r2SCAN run on hafnium oxide (space group P4_2/nmc, tetragonal) (remark: doubtful) finished: direction-averaged hole mass mh (harmonic mean) = 1.181 m_e
r2SCAN run on calcium cyanamide (space group R-3m, rhombohedral), under an applied pressure of 20 GPa finished: atomic volume = 12.0 Å3/atom [measured: CaCN2 (R-3m) at ambient pressure: volume 14.54 Å³/atom (diffraction)]
LDA run on CuAu-ordered In0.5Ga0.5P, (001) plane strained biaxially by +1% finished: direction-averaged hole mass mh (harmonic mean) = 0.155 m_e, strain-induced change in total energy = 1.600 meV atom⁻¹, mean in-plane stress σ∥ (positive = tensile) = 1.128 GPa
r2SCAN+U run on CsFe3(SeO3)2F6 (space group P-3m1, trigonal) (remark: the magnetic order is undecided) finished: maximum local moment m_max = 4.07 μB, Js = 0.21 T, energy of the lowest non-ferromagnetic order relative to the ferromagnetic state = -97 meV per magnetic atom
PBEsol run on L1₁-ordered PtCu, under an applied pressure of 1.5 GPa finished: theoretical band gap = 0.00 eV
PBE+D3(BJ) run on titanium disulfide (space group P-3m1, trigonal), sheet, thickness of 2 layers finished: energy of cleavage = 0.55 J/m²
LDA run on Mg2PI (space group R-3m, rhombohedral) finished: B0 = 51 GPa
PBEsol, Reuss's bound at 300 K run on Hf3B2N2 (space group R-3m) finished: bulk modulus in the Reuss approximation at 300 K calculated with the PBEsol functional = 262 GPa
r2SCAN+rVV10 run on thallium(III) fluoride (space group I-4, tetragonal) finished: ΔEf = -1.99 eV/atom [measured: TlF3 (Pnma): formation enthalpy -573.2 kJ/mol (298 K)]
PBEsol+SOC run on silver (space group Fm-3m, cubic), (001) plane strained biaxially by +0.75% (remark: doubtful: the k-mesh, or the interpolation on it, may be too coarse) finished: strain-induced change in total energy = -0.064 meV atom⁻¹, mean in-plane stress σ∥ (positive = tensile) = 0.022 GPa
diffusion Monte Carlo on cohesion (with LDA's fixed nodes, against r2SCAN+rVV10) run on CsK2P (space group Fm-3m) finished: DMC correction to the cohesive energy = -0.10 eV/atom
PET-OMAD-S (machine-learned potential) run on A15 niobium-tin (space group Pm-3n, cubic) finished: ΔEf = -0.22 eV/atom [measured: NbSn0.3333 (alloy, Pm-3n): formation enthalpy -21.59 kJ/mol (298 K, Knudsen effusion mass spectrometry at high temperature)]
r2SCAN run on L12 ScPt3 (space group Pm-3m, cubic) finished: atomic volume = 15.7 Å3/atom [measured: volume 15.45 Å³/atom (diffraction)]
SevenNet-0 (machine-learned potential) run on Ba2CoMoO6 (space group Fm-3m, cubic) (remark: not the ground state) finished: minimum optical phonon frequency ω_min at the Γ point (imaginary modes negative) = 98.19 1/cm
PBEsol run on ScInGa2O6 (space group R3, rhombohedral), neutral oxygen-site vacancy (site 2 of 2), 40-atom simulation cell finished: mean outward NN displacement Δr around the defect = -0.070 Å, maximum host-atom displacement = 0.528 Å
PBE run on LaLuHg2 (space group P4/mmm, tetragonal) finished: atomic volume = 27.0 Å3/atom
PET-MAD-S 1.6+D3(BJ) (machine-learned potential) run on HfSSe (space group P3m1, trigonal), sheet, 1-layer-thick film finished: energy of cleavage = 0.34 J/m²
PET-OMat-S (machine-learned potential) run on RuNiAl2 (space group P4/mmm, tetragonal) finished: minimum optical phonon frequency ω_min at the Γ point (imaginary modes negative) = 160.7 1/cm
r2SCAN run on Li2NiH4 (space group Cmce, orthorhombic) finished: ΔEf = -0.30 eV/atom
r2SCAN run on Sc3CoC4 (space group Immm, orthorhombic) finished: ΔEf = -0.54 eV/atom
VASP (PBE) run on C-face 3C-SiC(111) terminated with 2/3 ML CN and 1/3 ML As under −1.7% strain finished: grafting energy = 0.518 eV per site, ionization potential = 9.51 eV, electron affinity energy = 8.28 eV
r2SCAN+rVV10 run on Rh2Ge3Te3 (space group R-3, rhombohedral) finished: magnetic moment = 0.00 μ_B/atom
LDA run on niobium diphosphide (space group C2/m, monoclinic) (remark: doubtful: it includes the strain energy of another functional's geometry) finished: ΔEf = -0.81 eV/atom
HSE06 run on Cu2GaSe2I (space group P-4m2, tetragonal) finished: theoretical Eg (direct) = 0.98 eV
r2SCAN run on LiLuPd2 (space group I4/mmm, tetragonal) finished: atomic volume = 17.0 Å3/atom
r2SCAN run on MgNi11 (space group P-3m1) finished: density ρ = 8.52 g cm⁻³, formation energy with respect to competing phases = 37 meV atom⁻¹, atomisation energy per atom = 4.41 eV/atom, density of states at the Fermi level = 0.94 per eV per atom
HSE06 run on BeB2C2 (space group Imm2, orthorhombic) finished: theoretical band gap = 1.62 eV
PET-OMat-S (machine-learned potential) run on TiMoN (space group I41md) finished: B0 = 205 GPa
r2SCAN+rVV10 run on PdNb2S4 (space group Pbam) finished: atomic volume = 21.6 Å3/atom
r2SCAN run on Na5PbSb (space group P4/mmm, tetragonal) finished: ΔEf = -0.30 eV/atom
r2SCAN run on LaNiP (space group P63/mmc) finished: density ρ = 6.60 g cm⁻³, formation energy with respect to competing phases = 11 meV atom⁻¹, atomisation energy per atom = 5.26 eV/atom, density of states at the Fermi level = 0.50 per eV per atom
PBE run on nickel oxide (space group R-3m, rhombohedral) finished: lattice parameter along the a axis = 2.970 Å, unit-cell parameter c = 7.230 Å [measured: a = 4.18 Å (NaCl type, rhombohedrally distorted)]